DFT results

## Hg3Te2Cl2 [I213]
r²SCAN+rVV10 results
volume: 28.8 Å³ per atom
experiment: volume = 29.01 Å³/atom (diffraction)